Computed values

We ran PBE0 on M-type YTaO4 (+3% uniaxial deformation along [100], cell otherwise fixed) and found that its calculated lowest direct bandgap is 6.713 eV, its energy difference ΔE with respect to the unstrained lattice is 9.270 meV atom⁻¹ and its axial stress under uniaxial loading (tensile positive) is 7.597 GPa. When unstrained YTaO4 (C2/c) is measured, the band gap is 5.0 eV (transmittance). We ran r2SCAN with HSE06 band edges on Mg on Y's site in YSc3O6 in P21/m (in the growth that favours it most) and found that its energy of formation for net charge +1 with the electron chemical potential at the VBM is 1.66 eV, its energy of formation for net charge 0 with the electron chemical potential at the VBM is 2.09 eV and its energy of formation for net charge -1 with the electron chemical potential at the VBM is 2.84 eV.